C₁₂H₁₂CoN₈O₂ (space group #14) | HSE | calculated energy gap 3.52 eV
In1 Y2 Zn1 (space group #38) | HSE | calculated energy gap 0.00 eV
Cu1 N16 Na15 O16 Si16 (space group #1), no spin | r²SCAN | calculated energy gap 2.80 eV
Be2 Mg1 P2 (space group #164) | TASK | calculated energy gap 1.89 eV
C28H26Sn2 (space group P-1) | HSE06+D3 | calculated energy gap 1.55 eV
Cd2 Se3 Zn1 (space group #8) | HSE | calculated energy gap 1.58 eV [measured: Cd2 Se3 Zn1 (alloy, P63mc): band gap 1.99 eV (295 K, photoluminescence)]
Ta2NbMo2 (space group C2/m) | r²SCAN | calculated energy gap 0.00 eV
Cu1 Rh2 Zn1 (space group #119), on the lattice of IrRh2Zn | LAK | calculated energy gap 0.00 eV